Simulation summary

triclinic Sb2OS2 (space group P-1) by HSE06 => computed monolayer band gap 2.77 eV
FeCoB (space group Pnma) by r²SCAN + SOC => orbital moment μ_L of Co for b-axis magnetisation 0.046 μ_B, μ_orb of Co (spins ∥ c) 0.043 μ_B
rhombohedral Zn3GaAlSe6 (space group R3), vacant gallium site (Va_Ga) by r²SCAN with HSE06 band edges => PL FWHM (300 K, electron capture, initial charge -2) 0.35 eV
Sr2RhCuZn6 (space group Fm-3m) by r2SCAN => frequency of the uppermost Zn NQR line 10.3 MHz
tetragonal KNpF8 (space group P4/nmm) by r2SCAN => E(VB) − E(VB−1) 0.00 eV
orthorhombic Y3Ni4Ga4 (space group Immm) by r2SCAN => magnetisation μ_0M 0.026 T, spin polarization P at the Fermi energy 5 %
LaCuOS (space group P4/nmm), F on S's site by r²SCAN with HSE06 band edges => (+1/−1) charge transition level above the VBM 1.47 eV, (+1/−1) charge transition level below the CBM 1.42 eV
tetragonal URh2Si2 (space group I4/mmm), +1.2% isotropic strain within the (110) plane by PBEsol => cell volume per atom 16.0 Å3/atom; vs expt.: unstrained URh2Si2 (I4/mmm): volume = 16.10 Å³/atom (diffraction)
trigonal BaPtSeO6 (space group P312) by r2SCAN => O 2p electron count per atom (filled states) 4.8, O 2p-band center vs. VBM (occupied states) -3.31 eV
La5AsS4 (space group I4/mmm) by r²SCAN+rVV10 => cell volume per atom 26.1 Å3/atom
cubic La2NiZn (space group Fm-3m), same cell size and shape as Y2NiZn by r²SCAN+rVV10 => electronic DOS in a window of about ±0.2 eV centered on the Fermi energy 0.789 states/eV per atom, mean Fermi speed 4.291 10⁵ m/s, highest spin magnetic moment among all atomic sites 0.000 μ_B
Y2ThRu3 (space group P-3m1) by r2SCAN => CIELAB lightness L* 73, CIE 1976 a* coordinate 0.00, CIELAB b* 1, C*_ab 1